Simulation summary

With r2SCAN+rVV10 and r2SCAN, we obtain for CH3NH3AsO2·H2O (space group P21) an elastic stiffness C44 of 8.2 GPa, an elastic stiffness C55 of 8.1 GPa, an elastic stiffness C66 of 17.6 GPa, an elastic stiffness C15 of 1.7 GPa, an elastic stiffness C25 of 0.6 GPa and an elastic stiffness C35 of -1.0 GPa. Calculations on ordered Hf0.75Zr0.25Sb0.5P0.5 (space group P3m1, No. 156) with r²SCAN yield a N(EF) with SOC of 0.22 per eV per atom. Calculations on Ti3Nb3Au2 (space group R32) with HSE06 yield a density of states within about 0.2 eV of the Fermi energy of 0.442 states/eV per atom. With r2SCAN+rVV10, we obtain for R-3m YOF(01-12) on Fm-3m LiI(111), fit 2 an ideal work of separation (W_sep) of 0.447 J/m², a minimum atom–atom distance between film and substrate of 1.86 Å and an interfacial dipole shift of -0.419 eV. Calculations on α-Fe2O3 (space group R-3c) (at 10 GPa) with r²SCAN (remark: doubtful: the run may have ended in a false, metastable or unconverged electronic or spin state) yield a cell length a of 4.731 Å, a c of 13.02 Å, a density ρ of 6.306 g/cm³, a mean NN distance of 1.868 Å, a shortest bond length from O to its first coordination sphere of 1.868 Å and a maximum first-shell bond length around oxygen of 1.937 Å. Experiment gives Fe2O3 (R-3c) at ambient pressure a = 5.038, c = 13.772 Å and a density of 5.25 g/cm³ (288 to 293 K). Calculations on a Zn_Si center in clinopyroxene zinc metasilicate (space group C2/c, No. 15) with r2SCAN with HSE06 band edges (remark: further charges may be stable) yield a zero-phonon energy for electron capture at a centre of charge -1 of 2.79 eV, a lattice relaxation energy for electron capture by the -1 charge state of 0.97 eV, a mean energy of the phonons coupled to electron capture by a center of charge -1 of 57 meV, a lower bound to the Huang-Rhys S factor for electron capture at a centre in charge state -1 of 17.0, a classical ΔEb for nonradiative electron capture at charge -1 of 0.85 eV and a vertical emission energy for radiative electron capture by the -1 state of 1.82 eV. Calculations on Mo2W2V (space group R-3m, No. 166) with r²SCAN (remark: metallic, and in good metals electrons carry most of the heat) yield a bulk-to-shear modulus ratio of 2.20, a compressional wave velocity of 5.79 km s⁻¹, a shear-wave speed cs of 3.08 km s⁻¹, an average elastic wave velocity vm of 3.44 km s⁻¹, a Debye temperature (ΘD) of 413 K and a theoretical minimum κL of 1.1 W/m·K. Calculations on a Sb_Sn center in kesterite copper magnesium tin selenide (in the growth that favours it most) with r2SCAN with HSE06 band edges yield an E_form at the VBM (q = +1) of 0.22 eV, an E_form at the VBM (q = 0) of 0.83 eV and an E_form at the VBM (q = -1) of 1.88 eV. Calculations on SnAlV4 (space group Cmmm, No. 65) with r²SCAN yield an unscreened Drude plasma frequency ħω_p of 2.06 eV, a minimum unscreened plasma energy over polarizations of 0.68 eV, an energy of the lowest-lying plasmon of 17.87 eV, a solar energy absorption of an opaque layer of 48 %, a luminous transmittance T_lum for a 10 nm thin film of 16 % and a width of the hyperbolic frequency range of 0.00 eV. Calculations on CoLa2N2 (space group I4/mmm, No. 139) with r2SCAN with spin–orbit coupling yield an orbital magnetic moment of cobalt with spins along [110] of 0.077 μ_B. Calculations on a V_Ba center in Y2Ba2O5 (space group C2/m, No. 12) (in the growth that favours it most) with r2SCAN with HSE06 band edges (remark: further charges may be stable) yield a defect formation energy E^f for a mid-gap Fermi level of -0.14 eV. With r²SCAN, we obtain for low-temperature monoclinic barium bismuthate (space group P2_1/c, No. 14) an average volume per atom of 17 Å³/atom. As measured, it has a volume of 16.36 Å³/atom (diffraction). With r²SCAN, we obtain for a (110)-oriented CuPdYLa surface (space group F-43m, No. 216) (10.0 Å film) a mean NN distance of 2.858 Å, a z_max − z_min of the slab's atomic positions of 8.248 Å and a shortest nearest-neighbor distance of 2.827 Å. With r2SCAN+rVV10, we obtain for MgGdRbTe3 (space group Cmcm, No. 63) a computed lowest direct bandgap of 2.01 eV and a computed fundamental gap including spin–orbit effects of 1.62 eV. With r²SCAN, we obtain for NaTbGeO4 (space group Pnma) a square root of the per-axis mean-square displacement (MSD) of Na at 0 K of 0.064 Å, a square root of the per-axis mean-square displacement (MSD) of Tb at 0 K of 0.031 Å, a square root of the per-axis mean-square displacement (MSD) of Ge at 0 K of 0.036 Å and a square root of the per-axis mean-square displacement (MSD) of O at 0 K of 0.058 Å. With r2SCAN with HSE06 band edges, we obtain for a F_S center in ordered Hg0.5Zn0.5S (space group Cm, No. 8) (site 2a at 0.67 0 0.52, in the growth that favours it most) a defect formation energy E^f for a mid-gap Fermi level of 0.57 eV. With HSE06, we obtain for C4H12AlF5N10 (space group Fdd2, No. 43) a computed lowest direct bandgap of 5.86 eV and a computed fundamental gap including spin–orbit effects of 5.72 eV. With r²SCAN, we obtain for Ir2Y5O12 (space group C2/m, No. 12) an average QTAIM atomic volume of Y of 12.6 Å^3, an average QTAIM atomic volume of Ir of 11.5 Å^3 and an average QTAIM atomic volume of O of 13.8 Å^3. With r2SCAN+rVV10, we obtain for MgBr6 (space group P-1) an average volume per atom of 30 Å³/atom. Calculations on a (101)-oriented BiAl2As surface (space group I-42d, No. 122) (terminated by half a layer of Al, with Bi beneath) with r2SCAN+rVV10 yield a surface energy of 1.1 J/m². With r2SCAN+rVV10, we obtain for the tetragonal Bi2O2Se(103)/rhombohedral GeSb2Te4(0001) interface an ideal work of separation (W_sep) of 0.38 J/m² and a minimum atom–atom distance between film and substrate of 3.17 Å. Calculations on GeS on HfS2 with HSE06 with r2SCAN's spin-orbit shift yield a computed band gap Eg of HfS2 of 2.01 eV and a computed band gap Eg of GeS of 2.38 eV. Calculations on a neutral Hf-on-Ge antisite (6-fold site) in Hf2ZrFe4Ge4 (space group C2/m) (33-atom cell) with r2SCAN+rVV10 yield a total magnetization of the cell of 22.97 μ_B and a maximum atom-resolved spin moment of 2.608 μ_B. Calculations on C11b tungsten disilicide with r²SCAN yield an average volume per atom of 13 Å³/atom. As measured, WSi2 (I4/mmm) has a volume of 13.48 Å³/atom (diffraction).